DFT results

Crystal  Space group  System  Functional  Result  observed
Ca2Cu3AgAs4  P-4m2  -  r2SCAN meta-GGA  imaginary part of the interband dielectric function at 0.5 eV 44; imaginary part of the interband dielectric function at 0.75 eV 28; imaginary part of the interband dielectric function at 1 eV 15; imaginary part of the interband dielectric function at 1.25 eV 9.4; imaginary part of the interband dielectric function at 1.5 eV 6.5; imaginary part of the interband dielectric function at 2 eV 5.7  -
SnCo2P  #59  -  r2SCAN meta-GGA  P 3p electron count per atom (filled states) 3.6; centre of gravity of the occupied P 3p states with respect to the Fermi energy -5.39 eV  -
Ga3PtLa  #119  -  r2SCAN meta-GGA  Drude plasma energy ħΩ_p 4.93 eV; RMS Fermi velocity 6.78 ×10⁵ m/s; electrical resistivity times electron MFP 14.4 ×10⁻¹⁶ Ω m²; ħω_p,min 4.87 eV; largest intraband plasma frequency 5.04 eV; ρλ product along the best axis 13.2 ×10⁻¹⁶ Ω m²  -
CoFeLaB2  #119  -  r2SCAN meta-GGA  unscreened Drude plasma frequency ħω_p 2.66 eV; energy of the lowest plasmon mode 13.65 eV; opaque-surface solar absorptance α_sol 52 %; visible transmittance T_vis at a film thickness of 10 nm 34 %; hyperbolic window width 0.00 eV; mean imaginary dielectric constant ε₂ due to interband transitions at wavelengths of 800 to 2500 nm 24  -
LaCoO3  Pnma  (001) surface, ending in 2 O over O  r2SCAN meta-GGA  tensile surface stress τ averaged over in-plane directions 0.6 N/m  -
AuCoZr4  #124  -  r2SCAN meta-GGA  modulus of rigidity 25.4 GPa; Young's modulus (Y) 71.4 GPa; Poisson's ratio σ 0.40; crystallographic density Dx 8.67 g/cm³; modulus of hydrostatic compression 122 GPa; universal anisotropy 1.5  -
Sn2Ga2CaSr  #194  -  r2SCAN meta-GGA  L* (CIELAB colour) 80; colour parameter a* 0.00; colour coordinate b* 1; CIE 1976 a,b chroma 1  -
IrBaF6  #166  -  r2SCAN meta-GGA  cell volume per atom 14.7 A^3/atom  IrBaF6 (R-3): volume = 14.38 Å³/atom (293 K, diffraction)